MACE-MPA-0 (machine-learned potential) run on fluorite-type tin dioxide finished: volume = 11.0 Å³/atom; vs experiment: SnO2 (P42/mnm): volume 11.92 Å³/atom (diffraction)
PBE run on strontium carbide-I finished: volume = 19.3 Å³/atom; vs experiment: volume 19.09 Å³/atom (diffraction)